alpha-Al2O3 (R-3c): theory against experiment

Highest zone-center phonon (calculated without LO-TO splitting): calculated: PBEsol 734.2 cm⁻¹; PBE 719.5 cm⁻¹; PBE0 762 cm⁻¹; PET-MAD-S 1.6 (machine-learned potential) 745 cm⁻¹; r2SCANh 769 cm⁻¹; LDA 754.1 cm⁻¹; r2SCAN 758 cm⁻¹; rigid-ion Morse (force field) 925.8 cm⁻¹ | measured: 751 cm⁻¹ (corundum, ceramic, Raman backscattering)
Transverse speed of sound: calculated: AM05 6.25 km/s; r2SCAN+rVV10 6.45 km/s; r2SCAN+D3 6.48 km/s; PBE 6.14 km/s; vdW-DF3-opt2 6.27 km/s; RPBE 6.06 km/s; SevenNet-l3i5 (machine-learned potential) 6.05 km/s; MS2 6.39 km/s; PBE+D3 6.23 km/s; r2SCAN 6.43 km/s; PBEsol 6.22 km/s; LDA 6.33 km/s; PBEsol+D3(BJ) 6.31 km/s; r2SCAN, from the elastic constants 6.43 km/s | measured: 6.4 km/s (ceramic, 298 K, density 3.90 g/cm3)
C44: calculated: LDA 152 GPa; r2SCAN 150 GPa; B3LYP 137 GPa; HSE06 149 GPa; vdW-DF3-opt2 142 GPa; PBEsol 141 GPa; BLYP 120 GPa; PBE0 149 GPa; SevenNet-l3i5 (machine-learned potential) 127.8 GPa; vdW-DF-cx 143 GPa; PBE+D3 140 GPa; rVV10 127 GPa; PBE 130.7 GPa; HSEsol 157 GPa | measured: 147.4 GPa (sapphire, single crystal, 298 K, resonance); 146 GPa (sapphire, 293 K); 148 GPa (α (corundum), single crystal); 147 GPa (trigonal, single crystal, 298 K, adiabatic)
Grüneisen parameter at 300 K: calculated: r2SCAN, quasi-harmonic to first order 1.36; first-order quasi-harmonic phonons in HSE06 (with r2SCAN's k-mesh correction) 1.35; a learned potential, quasi-harmonic to first order, on a structure that the potential relaxed and DFT didn't 1.32; r2SCAN 1.36 | measured: 1.274 (α-Al2O3 (trigonal), single crystal, 300 K, from Hill average bulk modulus, resonance)
Density: calculated: rev-vdW-DF2 3.91 g/cm³; LDA 4.043 g/cm³; r2SCAN0 4.07 g/cm³; r2SCAN+rVV10 4 g/cm³; PBE 3.868 g/cm³; r2SCAN 3.99 g/cm³; r2SCANh 4.02 g/cm³; HSE06 4 g/cm³; PBEsol 3.954 g/cm³; PBE0 4 g/cm³; r2SCAN+U 3.99 g/cm³ | measured: 3.97 g/cm³ (α, theoretical density); 3.99 g/cm³ (corundum, ruby)
Heat capacity at 300 K: calculated: r2SCAN, quasi-harmonic to first order, at constant pressure, with the electrons' part, if any 80 J/(K mol Al2O3); r2SCAN 80 J/(K mol Al2O3); first-order quasi-harmonic phonons in HSE06 (with r2SCAN's k-mesh correction) 80 J/(K mol Al2O3); a learned potential, quasi-harmonic to first order, at constant pressure, without any electrons' part, on a structure that the potential relaxed and DFT didn't 78.5 J/(K mol Al2O3) | measured: 77 J/(mol K) (heat capacity, α (sapphire), single crystal); 79.04 J/(mol K) (heat capacity, α)